{"formula": "HgSO4", "sg": "Pmn21", "xc": "r²SCAN+rVV10", "computed band gap [eV]": 2.01, "expt.": "band gap 4.13 eV (298 K, UV-Vis-NIR transmittance)"}
{"formula": "Sr2TiSnO6", "sg": "P4/mmm", "case": "at 8 GPa", "xc": "PBEsol", "computed band gap [eV]": 1.99}
{"formula": "CuNi3O4", "sg": "P4/nmm", "xc": "PBE+U", "computed band gap [eV]": 0.00}
{"formula": "Lu4O5S", "sg": "P-3m1", "xc": "HSE06", "computed band gap [eV]": 4.38}